Calculated properties

[vdW-DF3-opt2] ordered Hf0.25Zr0.5Ti0.25O2 (space group P-42m, #111): theoretical band gap = 3.4 eV
[DFT (r2SCAN)] HoCoC2 (space group Amm2, #38): states at the Fermi level = 0.35 per eV per atom
[r2SCAN+rVV10] AuInMoS4 (space group P2, #3): density = 5.99 g/cm³, energy above competing phases = 59 meV/atom, cohesive energy = 4.20 eV/atom
[DFT (r2SCAN)] BaAuIn5 (space group P4/mmm, #123): absorption of a small sphere in water (400 to 700 nm) = 15 μm²/μm³, absorption of a small sphere in water (700 to 1350 nm) = 3.0 μm²/μm³
[TPSS] ordered TiPtGe0.5Si0.5 (space group P-4m2, #115): volume = 17 Å³/atom
[r2SCAN+U] Ac3Al2VO9 (space group P-3m1, #164): magnetic moment = 0.0 μB/atom
[DFT (r2SCAN)] HfPd2Cu (space group I4/mmm, #139): theoretical band gap with spin-orbit coupling = 0.00 eV
[hybrid DFT (HSE06)] CdI2-type tin diselenide: theoretical least direct gap = 1.85 eV, theoretical band gap with spin-orbit coupling = 1.21 eV, theoretical least direct gap with spin-orbit coupling = 1.83 eV [lab value: smallest direct gap = 1.97 eV (CdI2 type, single crystal, 77 K, allowed direct transitions, optical absorption edge), band gap = 1.2 eV (300 K, optical absorption)]
[DFT (r2SCAN)] Sr2AlUS6 (space group P21/c, #14): mean Bader charge (Sr) = 1.57 e, mean Bader charge (Al) = 2.36 e, mean Bader charge (U) = 2.15 e, mean Bader charge (S) = -1.28 e
[DFT (r2SCAN)] Cu2Cl3 (space group Cc, #9): nearest neighbours (Cu–Cl) = 2.21 Å
[r2SCAN+rVV10] Sn3Ge19Si4 (space group P1): density = 4.95 g/cm³, energy above competing phases = 48 meV/atom, cohesive energy = 4.06 eV/atom
[MACE-MPA-0 (machine-learned potential)] Mo3V (space group Cmcm, #63) (remark: without LO-TO splitting): highest zone-center phonon = 279 cm-1
[strained cells' stresses (r2SCAN)] AgCu2VSe4 (space group P-42m, #111), temperature: 600, bands: hse06, carriers: holes, doping: 19: longitudinal modulus, as AMSET was given it = 54 GPa
[DFT (r2SCAN)] Ag2CdSiSe4 (space group I-42m): formation energy = -0.4 eV/atom
[DFT (r2SCAN)] Ba3Ru2TaO9 (space group P63/mmc, #194): sizes of spin moments (with spin-orbit coupling, Ru) = 0.26 μB, net spin moment (with spin-orbit coupling) = 1.00 μB per formula unit
[DFT (r2SCAN)] YNiRh (space group P-6m2) (remark: doubtful: the average over energy may be far from the value at the Fermi level itself, and can even change the other way): density of states within about 0.2 eV of the Fermi level = 0.669 states/eV per atom
[r2SCAN shifted to the HSE06 gap] NaBaCuF6 (space group P312, #149): onset of direct absorption at 1 per μm = 4.28 eV, theoretical onset above band gap = 0.01 eV, onset of direct absorption at 10 per μm = 4.36 eV, direct absorption at 589 nm = 0.00 per μm, efficiency of an ideal solar cell 0.5 μm thick by direct absorption = 0.0 %
[DFT (r2SCAN)] Sc3NiIr2 (space group Cmmm, #65): nearest neighbours (Sc–Ni) = 2.75 Å, nearest neighbours (Sc–Ir) = 2.76 Å
[DFT (r2SCAN)] Mn3Ir (space group P4/mmm, #123): plasma frequency = 4.24 eV, rms Fermi velocity = 5.07 ×10⁵ m/s, resistivity times mean free path = 14.3 ×10⁻¹⁶ Ω m², lowest plasma frequency = 3.44 eV, highest plasma frequency = 5.50 eV, resistivity times mean free path along best axis = 8.89 ×10⁻¹⁶ Ω m²
[r2SCAN+rVV10] BaHfN2(001) with a Cu3Al(021) overlayer (remark: this method failed a lab check: work of separation): work of separation = 1.55 J/m²
[DFT (r2SCAN)] Ca3InSn2 (space group P4/mmm, #123): theoretical band gap with spin-orbit coupling = 0.00 eV
[DFT (r2SCAN)] VNiPd14 (space group P4/mmm, #123): formation energy = -0.1 eV/atom
[HSE06+SOC] thallium cadmium chloride (TlCdCl3) (space group Pnma, #62), conduction electrons: Seebeck coefficient at 600 K (doping 1e+18 per cm³) = -598 μV/K, Seebeck coefficient at 600 K (doping 1e+19 per cm³) = -399 μV/K, Seebeck coefficient at 600 K (doping 1e+20 per cm³) = -202 μV/K, Seebeck coefficient at 600 K (doping 1e+21 per cm³) = -48 μV/K
[DFT (r2SCAN)] NdVGe3 (space group P63/mmc, #194): electrons per atom (filled shells, Ge 4p) = 2.8, band centre from the Fermi level (filled shells, Ge 4p) = -3.18 eV